Simulation summary

tetragonal Ta5Cr3 (P4/mmm, no. 123) by r2SCAN => volume 15.5 Å^3/atom
NiZr2Te4 (P-3m1), no spin by r2SCAN => volume 29.8 Å^3/atom
monoclinic ZnMoO4 (P2/c, no. 13) by r2SCAN => volume 10.9 Å^3/atom [measured: ZnMoO4 (P-1): volume 14.27 Å³/atom (diffraction)]
WMnIr2 (I4/mmm) by r2SCAN => volume 14.3 Å^3/atom